| Compound | Symmetry | Case | Functional | Remark | Result |
|---|---|---|---|---|---|
| PtIrP | P21/c | - | r2SCAN | - | average Bader charge of Ir -0.11 e; average Bader charge of Pt -0.27 e; average Bader charge of P 0.38 e |
| HgGeBr4 | C2/m | - | r2SCAN+rVV10 | - | energy above the ground-state hull 59 meV atom⁻¹; cohesive energy 2.31 eV/atom; theoretical density 5.61 g/cm^3; heat of formation with spin-orbit effects included -0.519 eV/atom |
| GaNi2Ca2C | Immm | (1 0 0) surface, d_slab = 6.0 Å | MACE-MPA-0 (machine-learned potential) | - | surface formation energy 1.10 J/m2 |
| ordered Hf0.5Ti2.5C2 | P3m1 | 12 GPa | OFR2 | - | average volume per atom 11.8 Å³ per atom |
| Co2YP2 | P4/nmm | - | r2SCAN | - | abs. cross section per particle volume (small sphere in water, 400–700 nm) 16 μm²/μm³; abs. cross section per particle volume (small sphere in water, 700–1350 nm) 7.9 μm²/μm³ |
| Au3AgLa6 | P21/m | - | r2SCAN | - | average Bader charge of La 1.18 e; average Bader charge of Ag -1.66 e; average Bader charge of Au -1.81 e |
| MoGaF6 | R-3 | (10-14) surface, outermost layer F, subsurface F and GaMoF2 | r2SCAN+U | - | energy of filled surface states above the top of the valence band 0.74 eV; offset of the empty surface band minimum below the bulk CBM 0.53 eV; scalar surface stress ½ Tr f (positive if tensile) 0.3 N/m |
| CuPtPdTi | I-4m2 | - | r2SCAN | - | real part of the dielectric constant at a wavelength of 633 nm 7.1; imaginary permittivity ε″ at 633 nm 29 |
| GaFeAg2O4 | P-3m1 | - | r2SCAN+U | - | B/G ratio 3.49; longitudinal wave speed c_L 5.56 km/s; speed of sound (transverse waves) 2.53 km/s; mean sound velocity v_m 2.85 km/s; Debye characteristic temperature 369 K; amorphous limit of the lattice thermal conductivity 1.1 W m-1 K-1 |
| CaBiO(CO3)F | Pca21 | - | a hybrid's calculation of manganese's light (HSE06 ΔSCF on r2SCAN+U's structure, scaled to measurement) | - | luminescence energy of divalent manganese 2.28 eV |
| GaCuOS | P21/c | lithium interstitial (Li_i) | a hydrogen-like model (on r2SCAN's band mass) | a hydrogen-like estimate | donor energy level below the bottom of the conduction band 0.03 eV; deepest defect level measured from the nearest band edge 0.03 eV |
| a-Sc0.7Al0.3O1.5/Si gate stack | - | - | r2SCAN with hybrid band edges | a learned potential made the glass; this method failed its lab check | electron barrier from Si into Sc0.7Al0.3O1.5 1.591 eV; hole barrier from Si into Sc0.7Al0.3O1.5 3.589 eV |
| Mg2PbCl6 | P-31m | sheared by +1.12% between the [1-100] and [11-20] axes | BEEF-vdW | - | strong-absorption onset (α = 10 μm⁻¹) 4.429 eV; reflectivity R(λ = 589 nm) 10.60 %; 589 nm refractive index 1.965; optical extinction coefficient at a wavelength of 589 nm 0.000; 193 nm refractive index 1.193; optical extinction coefficient at a wavelength of 193 nm 0.519 |
| HgRaAs2O7 | P-1 | - | r2SCAN | - | energy above the ground-state hull 0.0 meV atom⁻¹; cohesive energy 4.15 eV/atom; theoretical density 6.63 g/cm^3; heat of formation with spin-orbit effects included -1.638 eV/atom |
| MnCuCl3 | C2/m | - | r2SCAN+U+rVV10 | - | theoretical density 3.58 g/cm^3; E_compound − E_competing phases 16 meV atom⁻¹ |
| Ga2MgSe2S2 | R-3m | small electron polaron | r2SCAN+rVV10 | no self-trapped carrier was found | self-trapping energy 0.00 eV |